TM run on GeTi2 (space group I4/mmm), (001) facet, 14.3 Å thick film (remark: doubtful: it includes the strain energy of another functional's geometry) finished: surface energy = 1.86 J/m²
r²SCAN run on ordered Rb0.5K1.5NaAlH6 (space group P4/nmm) finished: shear modulus = 24 GPa, Young's modulus = 57 GPa
r²SCAN run on Hf4Pd (space group I4/mmm) finished: volume = 20.5 Å³ per atom
r²SCAN run on TaC (space group P63/mmc), (10-18) surface finished: work function = 4.28 eV; vs lab value: TaC (Fm-3m): work function = 4.38 eV
r²SCAN run on GaGdGe2O7 (space group P2_1/c) finished: bulk modulus = 142 GPa
r²SCAN run on MgPt2Sc3 (space group Pmc2_1) finished: wavelength (dip in reflectance) = 400 nm, reflectance (dip in reflectance) = 35 %
r²SCAN run on Chinese blue (BaCuO10Si4) finished: hole mass (in the ab plane) = 48 m_e
r²SCAN+rVV10 run on CoTaTe2 (space group P3m1), T/K = 300 finished: median speed (heat carriers along the worst direction) = 1.4 km/s, median lifetime (heat carriers along the worst direction) = 190 ps
r²SCAN+U run on Ba3CoO9Pu2 (space group P-3m1) finished: hole mass (in the ab plane) = 6.7 m_e
r²SCAN + SOC run on Ag2O4Zn (space group I4_1/a), electron carriers (remark: The undoped crystal's own electrons and holes change the coefficient by 10 μV/K or more up to 10¹⁹ per cm³ at 900 K, and the second set's often at heavier doping and lower temperature too. Those values hang on the gap, and on giving electrons and holes the same relaxation time. r2SCAN usually makes a gap too narrow. HSE06 gives these bands a gap of 2.18 eV) finished: Seebeck coefficient at 900 K (doping 1e+18 per cm³) = -205 μV/K, Seebeck coefficient at 900 K (doping 1e+19 per cm³) = -532 μV/K, Seebeck coefficient at 900 K (doping 1e+20 per cm³) = -417 μV/K, Seebeck coefficient at 900 K (doping 1e+21 per cm³) = -219 μV/K
r²SCAN run on Ag3Sr2 (space group Immm) finished: interband ε2 (3 eV) = 3.6, interband ε2 (5 eV) = 3.0
r²SCAN run on Ca2Ag3AlGe4 (space group P-4m2) finished: resistivity times mean free path along worst axis = 141 ×10⁻¹⁶ Ω m²